DFT results

PET-OMAD-S (machine-learned potential) predicts that SnGe4C (I-4m2) (remark: doubtful: the cell is unstable against strain in DFT) has an elastic stiffness c44 of 34.98 GPa, a ν (Hill average) of 0.324, a Vickers hardness HV from an empirical formula of 4.727 GPa, a polycrystalline longitudinal sound velocity of 4.579 km s⁻¹, a polycrystalline transverse sound velocity of 2.335 km s⁻¹ and an elastic Debye temperature θD of 285.5 K.
HSE06 predicts that PbSbO2Br (No. 63) has a calculated smallest direct band-gap energy Eg,dir of 2.83 eV, a calculated band gap in the presence of spin-orbit coupling of 2.67 eV and a calculated smallest same-k valence-to-conduction gap with SOC of 2.67 eV. Measurements on PbSbO2Br (alloy, I4/mmm) find a band gap of 2.67 eV (UV/Vis diffuse reflectance).
r2SCAN gives Y2AuZn16 (No. 160) a density of states at the Fermi energy of 0.26 per eV per atom.
r2SCAN predicts that Pt6InBi (No. 123) has a 5d-projected electron count per Pt site in the occupied bands of 9.0, a platinum 5d band centre (filled states only, Fermi level at zero) of -3.30 eV, a 5s-projected electron count per In site in the occupied bands of 1.2, an indium 5s band centre (filled states only, Fermi level at zero) of -6.75 eV, a 5p-projected electron count per In site in the occupied bands of 2.0 and an indium 5p band centre (filled states only, Fermi level at zero) of -5.09 eV.
r2SCAN predicts that Ba3Ag9Au2 (No. 71) has a ħω_p (intraband, unscreened) of 3.99 eV, an unscreened plasma energy (minimum over polarisation directions) of 3.62 eV, a position of the lowest plasmon resonance of 7.23 eV, a localised surface plasmon Q factor (−ε1/ε2) for 633 nm light of 0.61, a solar-weighted absorptance of an optically thick sample of 37 % and a visible light transmittance of a 10 nm film of 36 %.
HSE06+BSE predicts that Mg2LaTaO6 (No. 148) (remark: doubtful) has an electron–hole binding energy of the lowest direct excitonic state of 1.040 eV, an optical gap (lowest bright exciton) of 5.042 eV, an onset of the high-absorption region (α ≥ 10/μm) of 4.898 eV, a reflectance at 589 nm of 12.67 % and a 589 nm refractive index of 2.105.
r2SCAN predicts that ordered W0.25Mo0.75Re (No. 25) has a magnetization M of 0.00 μ_B/atom.
r2SCAN gives Ti4SbAsN2 (P-6m2) an average partial charge on titanium by Bader partitioning of 1.51 e, an average partial charge on antimony by Bader partitioning of -0.97 e, an average partial charge on arsenic by Bader partitioning of -1.22 e and an average partial charge on nitrogen by Bader partitioning of -1.92 e.
r2SCAN gives ScNb3C4 (No. 65) an average imaginary part of the interband relative permittivity (800–2500 nm) of 17.
Boltzmann equation in r2SCAN, with Rb's mass set to 23 predicts that RbMg(CO3)F (No. 189) (temperature: 300, mass of: Rb, mass: 23.0) has a mean phonon Γ/ω at room temperature (r2SCAN BTE, atomic mass of one species altered) of 28.92 %.
BEEF-vdW gives BaHg2 (Imma) a calculated band gap Eg of 0.00 eV.
r2SCAN gives UOTe (No. 129) a ratio of bulk modulus to shear modulus of 1.44, a vl of 3.44 km s⁻¹, a transverse elastic wave velocity vt of 2.07 km s⁻¹, an average sound velocity of 2.29 km s⁻¹, a Debye temperature of 248 K and a κ_min of 0.56 W/m·K.